Computed values

SrAs₂P in C2/m, no. 12 by hybrid DFT (HSE06) → theoretical least direct gap 0.14 eV, theoretical band gap with spin-orbit coupling 0.14 eV
AgGeO(AsO₄) in C2/c, no. 15 by DFT (r2SCAN) → mean Bader charge (Ag) 0.74 e, mean Bader charge (Ge) 2.60 e, mean Bader charge (As) 2.84 e, mean Bader charge (O) -1.24 e
C₁₈H₁₂N₆O₄Zn in C2, no. 5 by DFT (r2SCAN) → refractive indices for light polarised (at θ = 71° from z and φ = 0° from x) 1.490, refractive indices for light polarised (at θ = 19° from z and φ = 180° from x) 1.776, refractive indices for light polarised (along b) 1.801
Fe-Ni-Ir compound FeNiIr₆ in P4/mmm, no. 123 by DFT (r2SCAN) → nearest neighbours (Fe–Ir) 2.68 Å, nearest neighbours (Ir–Ir) 2.68 Å, nearest neighbours (Ni–Ir) 2.68 Å
FrHCl₂ in Immm, no. 71 by r²SCAN+rVV10 → energy above hull 21 meV/atom, density 3.54 g/cm³, formation energy with spin-orbit coupling -1.464 eV/atom
BaPdBi2 in Cmmm by r²SCAN+rVV10 → field gradient Vzz (Ba) 1.80 ×10²¹ V/m², field gradient's asymmetry (Ba) 0.01, quadrupole coupling size (Ba) 10.3 MHz, highest NQR line (Ba) 5.13 MHz, field gradient Vzz (Pd) 13.1 ×10²¹ V/m², field gradient's asymmetry (Pd) 0.18
Na2InTiS4 in P2/m by DFT (r2SCAN) → electron density of states mass 1.6 m_e, effective density of conduction states at 300 K 5e+19 per cm³, distance to the next conduction band of its spin 0.26 eV, hole mass 3.6 m_e, hole density of states mass 3.2 m_e, effective density of valence states at 300 K 1.4e+20 per cm³
Ba3HfF10 in Cmcm, O on F's site, site 8g at 0.16 0.6 0.25, in the growth that favours it most by r²SCAN with HSE06 band edges → formation energy with Fermi level at valence band top (charge +3) -1.71 eV, formation energy with Fermi level at valence band top (charge +2) -1.58 eV, formation energy with Fermi level at valence band top (charge +1) -0.27 eV, formation energy with Fermi level at valence band top (charge 0) 1.86 eV, formation energy with Fermi level at valence band top (charge -1) 5.91 eV
indium gallium aluminum nitride InGa₄AlN₆ in P3m1, no. 156 by PET-OMAD-S (machine-learned potential) (remark: without LO-TO splitting) → highest zone-center phonon frequency 746 cm⁻¹
chalcopyrite AgInS2 in I-42d by vdW-DF3-opt2 → volume 24 Å³ per atom [measured: volume 24.16 Å³/atom (diffraction)]
RbNaCd2Sb2 in P-3m1 by r²SCAN+rVV10 → quadrupole coupling size (Sb) 183 MHz, highest NQR line (Sb) 54.8 MHz
ordered YbGe₀.₇₅Si₀.₂₅ in Pmm2, no. 25 by DFT (r2SCAN) → states at the Fermi level 0.93 per eV per atom
ZrMo6S8 in P-1 by DFT (r2SCAN) → net magnetic moment 0.0 μB per atom
Zr-Ti-Bi compound Zr₄TiBi in C2/c, no. 15 by DFT (r2SCAN) → formation energy -0.1 eV per atom
CsTiS2 in I-4m2 by hybrid DFT (HSE06) (remark: the magnetic order is undecided) → net magnetic moment 0.2 μB per atom
Ti-Rh compound TiRh₈ in I4/mmm, no. 139 by DFT (r2SCAN) → formation energy -0.3 eV per atom
CrRhPtPd in P4mm, -1.5% biaxial strain in the (100) plane by PBEsol+DMFT → largest lasting moment of a d shell in the paramagnet 1.139 μB, largest instantaneous moment of a d shell 2.406 μB, mass enhancement of the quasiparticles 1.642
TeO₂ (100) (P4₁2₁2) deposited on Ag₂BaSnSe₄ (001) (I222) by r²SCAN+rVV10 → work of separation 0.300 J/m², shortest distance across 2.39 Å, interface dipole -1.14 eV
titanium chloride TiCl₃ in P-1, no. 2 by r²SCAN+U+rVV10 → shear modulus 10.9 GPa, Young's modulus 27.3 GPa, Poisson ratio 0.25, density 2.66 g/cm³, hydrostatic bulk modulus 16.9 GPa, universal anisotropy index 1.8 [measured: TiCl3 (hexagonal): density 2.64 g/cm³ (298 K)]
magnesium mercury telluride Mg₂HgTe₃ in Cc, no. 9, (3 3 -1)-oriented surface, terminated by Mg₂HgTe₃ over Mg₂HgTe₃, from the bulk band edges by r²SCAN+rVV10 → surface electron affinity 4.0 eV
Y-Rh-Cu compound Y₂RhCu₃ in Fmmm, no. 69 by DFT (r2SCAN) → colour CIELAB (L*) 80, colour CIELAB (a*) 1, colour CIELAB (b*) 1, colour CIELAB (C*) 1
Be3Zn2SeTe4 in R3m, -2.25% uniaxial strain along [11-20], other dimensions held by DFT (r2SCAN) (remark: without LO-TO splitting) → highest zone-center phonon frequency 526 cm⁻¹
Sc₄SbS₂ (1 3 0) surface in Cmcm, no. 63 by r²SCAN+rVV10 → work function 3.4 eV
ZrAuCu in P-6m2 by RPA@r²SCAN → formation energy -0.4 eV per atom